formula & symmetry & system & method & remark & result & expt. \\
\hline
IrTl2LiF6 & No. 164 & - & r2SCAN & - & theoretical density 7.75 g cm⁻³; energy relative to competing phases 51 meV per atom; cohesive energy 3.87 eV per atom & - \\
LuSe3 & P4/nmm & - & r2SCAN+rVV10 & - & magnetic moment 0.00 μ_B/atom & - \\
ZrTiTe4 & P2/m & sheet, 2 layers & LDA & doubtful: the k-mesh, or the interpolation on it, may be too coarse & electronic density of states near the Fermi level (within about 0.2 eV) 0.349 states/eV per atom & - \\
ZrHfCSi & No. 123 & - & r2SCAN & - & min. optical phonon freq. at Γ (imag. as negative) 13.14 cm⁻¹ & - \\
Mo3KTe3 & No. 176 & - & r2SCAN & - & magnetic moment 0.00 μ_B/atom & - \\
YCsS2 & No. 194 & - & r2SCAN & - & theoretical density 4.08 g cm⁻³; energy relative to competing phases -91 meV per atom; cohesive energy 4.82 eV per atom & - \\
fcc Ca & No. 225 & - & PBE & - & electronic density of states near the Fermi level (within about 0.4 eV) 1.175 states/eV per atom & - \\
RbAu4InS4 & F222 & - & r2SCAN+rVV10 & - & theoretical density 7.38 g cm⁻³; cohesive energy 3.45 eV per atom; D(EF) 0.061 per eV per atom & - \\
CuSi4P3 & No. 38 & - & r2SCAN & - & cell volume per atom 18.4 Å³ per atom & - \\
Sn2Sr6NH & No. 225 & - & PBE & - & calculated minimum direct energy gap 0.15 eV & - \\
Pt3V & No. 221 & - & r2SCAN & - & cell volume per atom 14.8 Å³ per atom & volume = 14.59 Å³/atom (diffraction) \\
Sn3S2Se4 & No. 12 & - & LDA & - & heat of formation -0.38 eV per atom & - \\